{"formula": "CdY₂ScN", "sg": "P4/mmm", "case": "cell parameters taken from MgY₂ScN", "xc": "r2SCAN", "resistivity times mean free path, ρλ (along c) [10⁻¹⁶ Ω m²]": 19.23}
{"formula": "a-Al₂O₃/crystalline NbAlN₂ interface, with 7 interfacial O atoms per nm²", "xc": "r2SCAN", "remark": "a learned potential made the glass", "work function of the parted electrode [eV]": 5.583}
{"formula": "Ac2Cu2O5", "sg": "Ima2", "xc": "r²SCAN+U", "energy of formation [eV per atom]": -2.40}
{"formula": "AlRhH₆", "sg": "R3̄m", "xc": "PET-OMat-S (machine-learned potential)", "remark": "without LO-TO splitting", "top optical phonon [cm⁻¹]": 2031}
{"formula": "TbB₃O₆", "sg": "Pbcn", "xc": "r2SCAN", "volume [Å³ per atom]": 9.8, "observed": "TbB3O6 (C2/c): volume = 9.72 Å³/atom (293 K, diffraction)"}
{"formula": "LaInTe₂", "sg": "Amm2", "case": "mobile electrons", "xc": "HSE06 with spin–orbit coupling", "Seebeck coefficient at 300 K (doping 1e+18 per cm³) [μV/K]": -426, "Seebeck coefficient at 300 K (doping 1e+19 per cm³) [μV/K]": -231, "Seebeck coefficient at 300 K (doping 1e+20 per cm³) [μV/K]": -78, "Seebeck coefficient at 300 K (doping 1e+21 per cm³) [μV/K]": -32}
{"formula": "C₁₀H₁₀Cl₂N₂O₈", "sg": "P2₁/c", "xc": "r²SCAN+rVV10", "electron density of states mass [m_e]": 4.2, "effective density of conduction states at 300 K [per cm³]": 2.2e+20, "distance to the next conduction band [eV]": 0.00, "hole mass [m_e]": 8.5, "hole density of states mass [m_e]": 13, "effective density of valence states at 300 K [per cm³]": 1.2e+21}
{"formula": "MgRh₂IrB", "sg": "P4/mmm", "xc": "r2SCAN", "reflectance (450 nm) [%]": 56, "reflectance (550 nm) [%]": 60, "reflectance (633 nm) [%]": 57, "reflectance (650 nm) [%]": 56}
{"formula": "amorphous (In₂O₃)₀.₃₇(ZnO)₀.₄₆₆(SiO₂)₀.₀₈₂(SnO₂)₀.₀₈₂", "xc": "r²SCAN+rVV10", "remark": "a learned potential made the glass", "Cahill-Pohl minimum thermal conductivity at 300 K [W/(m K)]": 0.89, "Cahill-Pohl minimum thermal conductivity at high temperature [W/(m K)]": 1.0, "longitudinal speed of sound [km/s]": 4.95, "transverse speed of sound [km/s]": 2.44}
{"formula": "Fe₂BP₃O₁₂", "sg": "P6₃/m", "xc": "r²SCAN+D4", "remark": "in its own antiferromagnetic order", "net moment [μB per atom]": 0.00}
{"formula": "Ag₂ZnBi", "sg": "P4/mmm", "xc": "r2SCAN", "field gradient Vzz (Ag) [×10²¹ V/m²]": -0.58, "field gradient's asymmetry (Ag)": 0.00, "field gradient Vzz (Zn) [×10²¹ V/m²]": 1.76, "field gradient's asymmetry (Zn)": 0.00, "quadrupole coupling size (Zn) [MHz]": 5.20, "highest NQR line (Zn) [MHz]": 1.56}
{"formula": "amorphous (HfO₂)₀.₆₄₅(ZrO₂)₀.₂₆₂(Al₂O₃)₀.₀₉₃", "xc": "r2SCAN", "remark": "a learned potential made the glass", "static dielectric constant": 18.724}
{"formula": "Nb4SiC3", "sg": "P63/mmc", "xc": "r²SCAN with the coupling to phonons", "Sommerfeld coefficient γ in r2SCAN [mJ/(mol K²)]": 14.55}
{"formula": "Sn₄Zn₄Se₇Te", "sg": "P3m1", "case": "cell parameters taken from Hg₄Zn₄Se₇Te", "xc": "PBEsol", "density of states within about 0.4 eV of the Fermi level [states/eV per atom]": 0.187}
{"formula": "Ti2MnPt", "sg": "P4/mmm", "xc": "r2SCAN", "permittivity at 633 nm (ε1)": 11, "permittivity at 633 nm (ε2)": 27}
{"formula": "Ba₂CaIn₂Sb₄", "sg": "C2/m", "xc": "N12", "density of states within about 0.2 eV of the Fermi level [states/eV per atom]": 0.209}
{"formula": "La₂CuAu₃Ga₄", "sg": "P4̄m2", "xc": "r2SCAN", "states at Fermi level with spin-orbit coupling [per eV per atom]": 0.53}
{"formula": "Ba₂Ag₅Al₅", "sg": "Pmmm", "xc": "r2SCAN", "interband ε2 (0.5 eV)": 57, "interband ε2 (0.75 eV)": 31, "interband ε2 (1 eV)": 22, "interband ε2 (1.25 eV)": 23, "interband ε2 (1.5 eV)": 23, "interband ε2 (2 eV)": 19}
{"formula": "Ag2GeS3", "sg": "Cmc21", "xc": "r2SCAN", "mean Bader charge (Ag) [e]": 0.46, "mean Bader charge (Ge) [e]": 1.39, "mean Bader charge (S) [e]": -0.77}
{"formula": "high-pressure orthorhombic FeP₄", "case": "300 K", "xc": "r2SCAN", "lattice thermal conductivity [W/(m K)]": 35, "isotopically pure lattice thermal conductivity [W/(m K)]": 36, "lattice thermal conductivity in 100 nm grains [W/(m K)]": 20, "lattice thermal diffusivity [mm²/s]": 15, "isochoric heat capacity [MJ/(m³ K)]": 2.36, "heat capacity weighted anharmonic linewidth percent of frequency": 0.21}
{"formula": "Cs₃TiF₇", "sg": "P4/mbm", "xc": "r2SCAN", "field gradient Vzz (Ti) [×10²¹ V/m²]": 0.60, "field gradient's asymmetry (Ti)": 0.23, "quadrupole coupling size (Ti) [MHz]": 3.59, "highest NQR line (Ti) [MHz]": 0.765}
{"formula": "SrSn₂Se₄", "sg": "Pnma", "xc": "HSE06", "calculated least direct gap [eV]": 1.63, "calculated band gap with spin-orbit coupling [eV]": 1.40, "calculated least direct gap with spin-orbit coupling [eV]": 1.61}
{"formula": "CsSrVO₄", "sg": "P2₁/m", "xc": "r2SCAN", "hole mass (along b) [m_e]": 12, "hole mass (at 3° from the normal to the bc plane) [m_e]": 15, "hole mass (at 3° from c) [m_e]": 34}
{"formula": "ordered Mg₀.₇₅Cd₀.₂₅S", "sg": "P4̄3m", "xc": "r2SCAN", "lattice thermal conductivity along a at 300 K by the Boltzmann equation in r2SCAN [W/(m K)]": 12.83, "lattice thermal conductivity along b at 300 K by the Boltzmann equation in r2SCAN [W/(m K)]": 12.83, "lattice thermal conductivity along c at 300 K by the Boltzmann equation in r2SCAN [W/(m K)]": 12.83, "free path beyond which half of the heat is carried at 300 K by the Boltzmann equation in r2SCAN [nm]": 91.7, "mean lattice thermal conductivity with one isotope of each element at 300 K by the Boltzmann equation in r2SCAN [W/(m K)]": 13.27, "share of the heat-carrying phonons' scattering that is by four-phonon collisions at 300 K by the Boltzmann equation in r2SCAN [%]": 10.8}